P has an ionization energy of 1012 kJ/mol. For Tc, the ionization energy is 687 kJ/mol. For Os, the ionization energy is 814 kJ/mol. What is the ionization energy of Ir? It is 865 kJ/mol.